σ-Ta₂Al by r²SCAN => volume 17.0 Å³ per atom
C15b-type YbCu₄In by r²SCAN => Drude plasma frequency 4.17 eV, √⟨v_F²⟩ 3.93 ×10⁵ m/s, interconnect figure of merit ρλ 12.2 ×10⁻¹⁶ Ω m²
t-HfO₂ (100) covered by Si (100), fit 2 by r2SCAN+rVV10 with HSE06 band edges => VBO (film − the substrate) 3.79 eV, CBO (film − the substrate) -1.40 eV; vs measured: the interface of Si with HfO2: valence band offset 3.1 eV (Si's edge is the higher, film, XPS), conduction band offset 1.47 eV (HfO2's edge is the higher, film, XPS)
C18H22CuN4O6 (P-1) by r2SCAN+rVV10 => density-of-states mass of conduction electrons 12 m_e, effective density of states at the conduction band edge at 300 K 1.1e+21 cm⁻³, energy offset of the next same-spin conduction band 0.85 eV, separation between Ec↑ and Ec↓ 0.86 eV, mdh* 13 m_e, effective density of states at the valence band edge at 300 K 1.2e+21 cm⁻³
Sc0.75Mn0.25S (Fm-3m), random alloy by r²SCAN => formation energy from the elements -1.83 eV atom⁻¹
YZrNi₈B₂ (#191) by r²SCAN => volume 11.8 Å³ per atom
Cd₇ZnTe₈ (#156) by SG4 => formation energy from the elements -0.33 eV atom⁻¹
MgSc₂Se₄ (#121), at the lattice parameters of MgAl₂Se₄ by HSE => calculated Eg 2.81 eV; vs measured: MgSc2Se4 (Fd-3m): optical gap 2.3 eV (a weak edge, below a stronger one near 2.8 eV, at 295 K, from a Tauc plot of absorption, on a powder)
YScCu₄ (#71) by r²SCAN => number of 4d electrons per yttrium atom in filled states 2.3, EF-referenced center of mass of the occupied Y 4d partial DOS -2.47 eV, number of 3d electrons per scandium atom in filled states 1.8, EF-referenced center of mass of the occupied Sc 3d partial DOS -2.01 eV, number of 3d electrons per copper atom in filled states 9.7, EF-referenced center of mass of the occupied Cu 3d partial DOS -3.26 eV
YScS (#59) by r²SCAN => EFG tensor eigenvalue Vzz for S -0.78 ×10²¹ V/m², sulfur electric field gradient (EFG) asymmetry parameter 0.31, unsigned quadrupole coupling constant (QCC) of S 1.31 MHz, S NQR frequency ν_NQR (highest line) 0.664 MHz
Mn₅SnBr₁₂ (#12) by r2SCAN+U+rVV10 => unsigned on-site spin magnetic moment (Mn, w/ SOC) 4.57 μB, total spin moment M_spin with spin–orbit coupling (SOC) 5.00 μB per formula unit
Mg₂Sn₂Bi (#11) by r2SCAN+rVV10 => hyperbolic window width 0.00 eV, mean interband ε″ (800–2500 nm) 57
Pd₂CuSn (#51) by r²SCAN => number of 4d electrons per palladium atom in filled states 9.4, EF-referenced center of mass of the occupied Pd 4d partial DOS -3.26 eV, number of 3d electrons per copper atom in filled states 9.8, EF-referenced center of mass of the occupied Cu 3d partial DOS -3.05 eV, number of 5s electrons per tin atom in filled states 1.4, EF-referenced center of mass of the occupied Sn 5s partial DOS -8.12 eV
Pb2CGe (R3m) by r2SCAN+D3(BJ) => DOS within ~0.2 eV of EF 0.225 states/eV per atom, Fermi-surface average of vF 5.654 10⁵ m/s
RbBBr₃ (#58) by r2SCAN+rVV10 => E_above_hull 6 meV atom⁻¹, cohesive energy (E_coh) 3.46 eV atom⁻¹, ρ 3.95 g/cm³
Sr₂FeAl₃O₈ (#4), for T = 600 K by r2SCAN+U => median phonon mean free path for heat conduction 13 nm, median group speed of heat-conducting phonon modes 2.9 km s⁻¹, median phonon lifetime (heat-carrying modes) 4.0 ps
VIrGe (100) (#216), terminated by half a plane of Ir, with VGe beneath by r²SCAN => calculated electronic band gap of the surface 0.00 eV
B₆P (#166), for T = 300 K by r²SCAN => cubic anharmonic force as a percentage of the harmonic force at classical thermal displacements 12, percent of heat-carrying phonon scattering due to four-phonon processes 1, percentage contribution of tunneling to thermal conductivity 0.00
Ba₂ZrO₄ (001) with an Au (100) overlayer by r2SCAN+rVV10 => shortest interatomic distance across the interface 2.55 Å, interface dipole (ID) 2.70 eV
Mg2Pd2Sn (Immm) by HISS => calculated Eg 0.00 eV
CuMg(SeO₄)₂ (#14) by r²SCAN => density-of-states mass of conduction electrons 12 m_e, effective density of states at the conduction band edge at 300 K 9.9e+20 cm⁻³, energy offset of the next same-spin conduction band 1.94 eV, mh* 5.5 m_e, mdh* 4.8 m_e, effective density of states at the valence band edge at 300 K 2.6e+20 cm⁻³
Rb2InBiBr6 (R3) by HSE => unit cell dimension a 8.281 Å, unit-cell parameter c 20.93 Å, ρ 3.905 g/cm³, nearest-neighbor distance averaged over all atoms 3.031 Å
Ti₇In₃ (#12) by r²SCAN => titanium 3d density of states at the Fermi energy per eV per titanium atom 0.74, indium 5s density of states at the Fermi energy per eV per indium atom 0.014, indium 5p density of states at the Fermi energy per eV per indium atom 0.19
PdPt₂Al₂ (#127) by r²SCAN => Im ε_inter at ħω = 3 eV 9.5, Im ε_inter at ħω = 5 eV 6.6
LaRhIrO₆ (#163) by r²SCAN => in-plane electron effective mass m*ab 5.6 m_e
Ru₃AlCo₃ (#160) by PET-OMat-S (machine-learned potential) (remark: not the ground state; without LO-TO splitting) => highest optical phonon frequency at Γ 351 1/cm
V₀.₃₆₇Al₀.₆₃₃Sb (#216), randomly mixed alloy by r2SCAN+rVV10 => average magnitude of the local V spin moment (atomic spheres) 2.08 μB, average magnitude of the local Sb spin moment (atomic spheres) 0.07 μB
Sr2Cu(PO4)2 (C2/m) by r2SCAN shifted to the HSE06 gap => n at 589 nm along the indicatrix axis 11° from the crystallographic c axis 1.59, refractive index at 589 nm in a direction 28° from the a axis 1.66, refractive index at 589 nm for light polarized along b 1.69
cubic ZnS (111)A with an Ag (111) overlayer by r2SCAN+rVV10 => shortest interatomic distance across the interface 2.73 Å, interface dipole (ID) 0.307 eV
Au₄AlP₁₀ (#160) by r²SCAN => P–P nearest-neighbor distance 2.19 Å, distance between the nearest gold and phosphorus atoms 2.35 Å, distance between the nearest aluminum and phosphorus atoms 2.56 Å
film of TaN on InGaP₂ (110) by r2SCAN with HSE06 band edges (remark: this method failed a lab check: a barrier's change between two contacts on one III–V crystal; this method failed a lab check: a barrier's change between two nitrides or other such compounds on Si or Ge) => n-type barrier height 0.70 eV, p-type barrier height 1.04 eV
a-In₂O₃-SnO₂ (47.1 mol% In₂O₃, balance SnO₂) by r2SCAN+rVV10 (remark: a learned potential made the glass) => constant-volume specific heat (harmonic approximation, 100 K) 0.161 J/g·K, constant-volume specific heat (harmonic approximation, 150 K) 0.235 J/g·K, constant-volume specific heat (harmonic approximation, 200 K) 0.292 J/g·K, constant-volume specific heat (harmonic approximation, 250 K) 0.334 J/g·K, constant-volume specific heat (harmonic approximation, 300 K) 0.364 J/g·K, constant-volume specific heat (harmonic approximation, 400 K) 0.401 J/g·K